Reported measurements

HoNiAl (P-62m, 9 atoms per cell) by measurement -> unit-cell volume 161.8 Å³
CuCr2Se4 (spinel, Fd-3m, Z = 8, ceramic) by measurement -> unit-cell volume 1104 Å³
BaZnPb (P63/mmc, 6 atoms per cell, diffraction) by measurement -> unit-cell volume 194.1 Å³
K2Si2Pb2O7 (P-3, 13 atoms per cell, powder, X-ray diffraction) by measurement -> unit-cell volume 208.3 Å³
RuSe2 (Pa-3, Z = 4, diffraction) by measurement -> unit-cell volume 208.9 Å³
SnMo6S8 (rhombohedral, R-3, Z = 3, hexagonal axes) by measurement -> unit-cell volume 829.4 Å³
Mn5C2 (C2/c, Z = 4, 298 K, diffraction) by measurement -> unit-cell volume 270.4 Å³
FeS (tetragonal, P4/nmm, Z = 2, natural mineral, metal-rich M1.05S with some Ni and Co) by measurement -> unit-cell volume 68 Å³
H7C5NO (P21/c, Z = 4, 103 K, diffraction) by measurement -> unit-cell volume 490.8 Å³
LiTaO3 (rhombohedral R3c, R3c, hexagonal axes, Z = 6) by measurement -> unit-cell volume 317.1 Å³
TiH10C4Cl4O2 (I-42d, Z = 8, 150 K, diffraction) by measurement -> unit-cell volume 2135 Å³
CuZn (CsCl type (B2), Pm-3m, Z = 1) by measurement -> unit-cell volume 25.7 Å³
Bi2Se3 (rhombohedral tetradymite, R-3m, hexagonal axes, 15 atoms per cell, 300 K, hexagonal setting, powder XRD) by measurement -> unit-cell volume 424.5 Å³
Zr5Ge4 (Zr5Si4 type, P41212, Z = 4) by measurement -> unit-cell volume 689.8 Å³
Cs3Al2F9 (P63/mmc, Z = 2, 295 K, diffraction) by measurement -> unit-cell volume 498.5 Å³
Gd4CdIr (F-43m, Z = 16, Guinier powder X-ray diffraction) by measurement -> unit-cell volume 2535 Å³
Co6Mo6C (Fd-3m, 104 atoms per cell, 295 K, time-of-flight powder neutron diffraction) by measurement -> unit-cell volume 1298 Å³
Cr3B7IO13 (F-43c, 192 atoms per cell, diffraction) by measurement -> unit-cell volume 1822 Å³
Mn2H2SO6 (C2/c, 44 atoms per cell, diffraction) by measurement -> unit-cell volume 468.9 Å³
BaFe12O19 (magnetoplumbite, M-type, P63/mmc, Z = 2) by measurement -> unit-cell volume 694.7 Å³
BaRu4Sb12 (Im-3, Z = 2, powder, X-ray diffraction) by measurement -> unit-cell volume 808.3 Å³
BaSi2 (P-3m1, Z = 1, experimental value quoted from Evers) by measurement -> unit-cell volume 75.6 Å³
FeS (P4/nmm, Z = 2, 298 K, powder X-ray diffraction) by measurement -> unit-cell volume 68.32 Å³
NdFeO3 (Pnma, 20 atoms per cell, 293 K, diffraction) by measurement -> unit-cell volume 236.4 Å³
Fe2H3ClO3 (Pnma, Z = 4, 293 K, diffraction) by measurement -> unit-cell volume 413.9 Å³
V3Ge (A15, Pm-3n, 8 atoms per cell) by measurement -> unit-cell volume 108.1 Å³
Sm3Sb5O12 (I-43m, 80 atoms per cell, diffraction) by measurement -> unit-cell volume 1344 Å³
RbNdTe2 (R-3m, hexagonal axes, 12 atoms per cell, diffraction) by measurement -> unit-cell volume 464.4 Å³
Pt3Zr (hexagonal, P63/mmc, Z = 4, X-ray diffraction) by measurement -> unit-cell volume 253.1 Å³
Mn2PdIn (F-43m, Z = 4, polycrystal, 295 K, X-ray diffraction) by measurement -> unit-cell volume 262 Å³
GaP (zincblende, F-43m, 8 atoms per cell, 900 K) by measurement -> unit-cell volume 163.7 Å³
YRhIn5 (tetragonal HoCoGa5-type, P4/mmm, Z = 1, 300 K, powder XRD) by measurement -> unit-cell volume 157.1 Å³